{"compound": "Ag2HfS3", "space_group": "No. 64", "method": "r2SCAN", "volume [Å³/atom]": 20.3, "measured": "volume 20.21 Å³/atom (diffraction)"}
{"compound": "AgNiPd2O6", "space_group": "No. 12", "method": "HSE06", "calculated band gap [eV]": 1.41}